Formula  Symmetry  Case  Functional  Atomic volume [Å3/atom]  measured
PdCu  R-3m  -  PET-OMAD-S (machine-learned potential)  13.1  PdCu (Pm-3m): volume 13.34 Å³/atom (diffraction)
CsTi12Mo6N21  P-31m  -  r2SCAN meta-GGA  11.3  -
1T-niobium diselenide  -  -  rev-vdW-DF2  21.5  NbSe2 (P-6m2): volume 22.24 Å³/atom (diffraction)
CuFeAu2O6  C2/c  -  r2SCAN+U  11.6  -
Mo3W3Si2  R32  under biaxial strain of -1% in the (0001) plane  DFT (PBEsol)  14.4  -
TiRh2Al3  P4/mmm  -  HISS  13.9  -
WAlO4  Cmmm  uniaxially strained by +0.75% along [010]  HSE06 hybrid DFT  9.9  unstrained WAlO4 (C2/m): volume 9.78 Å³/atom (diffraction)
AgCuInGaTe4  I-4  -  HSE06 hybrid DFT  30.7  -
1T-tin disulfide  -  -  r2SCAN+rVV10  23.1  -
C18H15Cl2N3O2  P-1  -  r2SCAN+rVV10  10.4  -
barite (barium sulfate)  -  -  vdW-DF2  15.4  volume 14.46 Å³/atom (diffraction)
TlBeF3  Pnma  -  r2SCAN meta-GGA  15.5  -
TaNi14Si  P4/mmm  -  r2SCAN meta-GGA  10.9  -
Na2Sr3ThS6  C2/m  -  r2SCAN+rVV10  25.5  -
NdNiO2  P4/mmm  -  r2SCAN meta-GGA  12.6  volume 12.61 Å³/atom (diffraction)
La10OSe14  I4_1/acd  -  MS2  26.5  volume 26.52 Å³/atom (153 K, diffraction)
Na2SrGeS4  R3c  -  RPBE  25.5  volume 23.15 Å³/atom (296 K, diffraction)
Hf8CoAu2  C2/m  -  r2SCAN meta-GGA  20.2  -
C10H16N4O4  P2_1/c  pressure: 2 GPa  rev-vdW-DF2  8.5  C10H16N4O4 (P21/c) at ambient pressure: volume 9.47 Å³/atom (100 K, diffraction)
VTeS2  P2/m  -  r2SCAN+rVV10  22.3  -
(H3O)SO3F  Pnma  -  r2SCAN+rVV10  9.8  -
K3PSe3S  Cm  -  r2SCAN meta-GGA  31.2  -
PbSi5C2  Amm2  -  rSCAN  16.5  -
PAt3O4  P2/c  -  r2SCAN+rVV10  22.8  -
Ti3Mo3SnGe  R3  -  DFT (PBEsol)  15.8  -
Ag31Cu(SO4)8Te8  P1  -  r2SCANh  16.6  -
TiRhSi  P63/mmc  -  r2SCAN+D3(BJ)  13.7  -
HfZr5N6  C2/m  -  r2SCAN meta-GGA  12.0  -
Hf2ZrN4  C2/m  -  r2SCAN meta-GGA  13.3  -
Al2B3As3Sb2  Imm2  pressure: 16 GPa  HSE12s  16.5  -
InBr2I  C2/m  -  rev-vdW-DF2  36.1  -
ZnMnSi2O6  P21/c  -  r2SCAN+U  11.0  -